crystal, space group, case, functional, remark, result, observed
CuZnO(AsO4), Pnnm, -, DFT-HSE06, -, calculated band gap 2.1 eV, -
rutile SnO2, P42/mnm, Al on Sn's site next to In on Sn's site, DFT-r2SCAN, -, transition level above valence band (0/-1) 0.00 eV; transition level above valence band (-1/-2) 0.65 eV, -
Ta4NbC4, I4/m, -, DFT-PBEsol, -, density 13.34 g/cm³; energy above competing phases 11 meV/atom; states at Fermi level 0.34 per eV per atom, -
AgVO2(SeO3), Pbcm, -, DFT-r2SCAN, -, electron mass (along c) 0.40 m_e; electron mass (along b) 6.4 m_e, -
Mg15Sb, P-6m2, -, DFT-r2SCAN, -, mean Bader basin volume (Mg) 16.1 Å³; mean Bader basin volume (Sb) 50.9 Å³, -
TlAg2RhF6, R-3, -, DFT-r2SCAN, -, electron density of states mass 1.9 m_e; effective density of conduction states at 300 K 6.4e+19 per cm³; distance to the next conduction band 0.54 eV; hole mass 3.0 m_e; hole density of states mass 6.3 m_e; effective density of valence states at 300 K 4e+20 per cm³, -
Ni2WAl, P-1, -, DFT-r2SCAN, -, density 10.86 g/cm³; energy above competing phases 70 meV/atom; states at Fermi level 0.41 per eV per atom, -
YCu2Al5, Immm, -, DFT-r2SCAN, -, bulk modulus 102 GPa, -
Mg2PdGa, P2_1/m, -, DFT-r2SCAN, -, states at the Fermi level per eV per atom of its element (Pd 4d) 0.15; states at the Fermi level per eV per atom of its element (Ga 4s) 0.066; states at the Fermi level per eV per atom of its element (Ga 4p) 0.59, -
Pb2Bi2S5, -, "free-standing 2D crystal, two layers, parallel, S over Bi", sX-LDA, "doubtful: the run may have ended in a false, metastable or unconverged electronic or spin state", ionization potential 6.6 eV, -
In0.125Ga0.875As0.6875Sb0.3125–GaAs0.3125Sb0.6875 heterointerface grown on InP(001), -, -, HSE06+SOC, -, electron barrier from the first layer into the second 0.320 eV; hole barrier from the first layer into the second -0.259 eV; calculated first layer's gap 0.592 eV; calculated second layer's gap 0.652 eV, -
HfRuAl5, P4/mmm, -, DFT-r2SCAN, -, mean Bader charge (Hf) 0.98 e; mean Bader charge (Ru) -4.63 e; mean Bader charge (Al) 0.73 e, -
MgMoN2, P63/mmc, -, DFT-PBEsol, -, lowest optical phonon at the zone centre (negative if imaginary) 122.5 cm⁻¹; mean lattice thermal conductivity at 300 K 55.23 W/(m K); lattice thermal conductivity across the c axis at 300 K 68.26 W/(m K); lattice thermal conductivity along the c axis at 300 K 29.16 W/(m K); mean lattice thermal conductivity at 300 K with a single isotope of each element 67.89 W/(m K), -
C7H12AgBrN2O7S, P-1, -, r²SCAN+rVV10, -, mean Bader basin volume (Br) 37.6 Å³, -
YbVO4, I41/amd, -, HSE06+D3, -, volume 13 Å³/atom, volume 12.87 Å³/atom (diffraction)
Hf2NiRh5, Pbam, -, DFT-r2SCAN, -, states at the Fermi level per eV per atom of its element (Hf 5d) 0.38; states at the Fermi level per eV per atom of its element (Ni 3d) 0.75; states at the Fermi level per eV per atom of its element (Rh 4d) 0.64, -
C12H8N2O4S3, P2_12_12, -, r²SCAN+rVV10, -, distance to the next valence band 0.00 eV, -
InTiTe2, P-3m1, -, r²SCAN+rVV10, -, elastic constant (C11) 64.1 GPa; elastic constant (C12) 19.7 GPa; elastic constant (C13) 31.9 GPa; elastic constant (C33) 64.9 GPa; elastic constant (C44) 20.6 GPa; elastic constant (C14) -6.2 GPa, -
amorphous Ti69Nb19Hf12 oxide, -, -, r²SCAN+rVV10, a learned potential made the glass, electronic dielectric constant 5.36; static dielectric constant 29.0, -
Te0.75Se0.25O3, R-3c, random-alloy phase, DFT-r2SCAN, -, mean nearest neighbour distances (Te–O) 1.92 Å; mean nearest neighbour distances (Se–O) 1.82 Å, -
BeZnP4, P212121, -, r²SCANh, -, static dielectric constant 9, -
ZnAl2Se4, Fd-3m, "(110) surface, ending in half a plane of Se over half a plane of Al, half a plane of Se and ZnAlSe2", DFT-r2SCAN, -, surface energy 0.7 J/m2, -
La3Au2In3, P-62m, -, DFT-r2SCAN, -, elastic constant (C11) 86.7 GPa; elastic constant (C12) 52.6 GPa; elastic constant (C13) 55.5 GPa; elastic constant (C33) 78.5 GPa; elastic constant (C44) 38.0 GPa, -
In4SbP3, P-4m2, -, r²SCAN+rVV10, -, magnetic moment 0.0 μB/atom, -
Fe2MnSn, I4mm, -, DFT-r2SCAN, -, elastic constant (C11) 158 GPa; elastic constant (C12) 91.8 GPa; elastic constant (C13) 89.7 GPa; elastic constant (C33) 154 GPa; elastic constant (C44) 46.3 GPa; elastic constant (C66) 98.8 GPa, -
BaTiGe3O9, P-6c2, -, DFT-r2SCAN, -, formation energy -2.4 eV/atom, -
CaPtF5, C2/c, -, DFT-r2SCAN, -, energy above hull 106 meV/atom; cohesive energy 4.30 eV/atom; density 4.92 g/cm³; formation energy with spin-orbit coupling -2.578 eV/atom, -
1T-ZrS2, P-3m1, -, revPBE+D3, the highest polar mode's, TO phonon at Γ 330 cm⁻¹, -
BaAgSn, P4/nmm, -, DFT-PBEsol, without LO-TO splitting, highest zone-center phonon 140 cm-1, -
Ba2InBiO6, Fm-3m, -, MACE-MPA-0+D3(BJ) (machine-learned potential), -, volume 16 Å³/atom, -
Ca2CuGeSi2, Fmmm, -, DFT-r2SCAN, -, interband ε2 (3 eV) 13; interband ε2 (5 eV) 7.0, -
triclinic HfZrO4 (001) [baddeleyite (001)] with a Nb3Au (100) overlayer, -, -, r²SCAN+rVV10, this method failed a lab check: work of separation, work of separation 2.72 J/m², -